DFT results

Crystal; Space group; Case; lab value; Functional; Remark; Total magnetic moment per atom [μ_B/atom]
trigonal ScZr2Co3; P-3m1; -; -; r2SCAN; -; 0.37
orthorhombic Ca2(O2)F5; Cmmm; -; -; r2SCAN; -; 0.11
cubic Ba2FePbO6; Fm-3m; -; -; HSE06; not the ground state; 0.40
hexagonal UTaB4; P6/mmm; -; -; r2SCAN; -; 0.00
tetragonal YbF2; P42/mnm; -; -; r2SCAN; -; 0.02
tetragonal KVCl6; I-4; -; -; r²SCAN+rVV10; -; 0.00
orthorhombic SrLa2Al2O7; Cmmm; -; -; r²SCAN+rVV10; -; 0.00
monoclinic MnS6F2; C2/m; 2D sheet, 2L; -; LDA; not the ground state; 0.56
tetragonal Pu3Sn; P4mm; -; -; HSE06; -; 0.00
monoclinic In3GaN4; Cm; -; -; HSE06; -; 0.00
monoclinic La7Cu8RhO16; P2/m; -; -; r²SCANh; -; 0.00
tetragonal Ag6GeO4(SO4); I41/amd; -; -; r2SCAN; -; 0.00
tetragonal VCo6Ge; P4/mmm; biaxial ε∥ = -1.5%, (001) plane; -; BLYP; -; 0.58
tetragonal MnCo2Al; P4/mmm; -; MnCo2Al (L2_1 Heusler, Fm-3m): saturation moment per atom 1.01 μB; AM05+SOC; -; 1.02
orthorhombic GdF3; Pnma; -; saturation moment per atom 1.75 μB (powder, 2 K, VSM magnetometry); r2SCAN; -; 1.75
orthorhombic Ni3Fe5; Cmmm; -; Fe0.625Ni0.375 (alloy): saturation moment per atom 1.914 μB (2 K, mean moment, mainly fcc); PBEsol; -; 1.74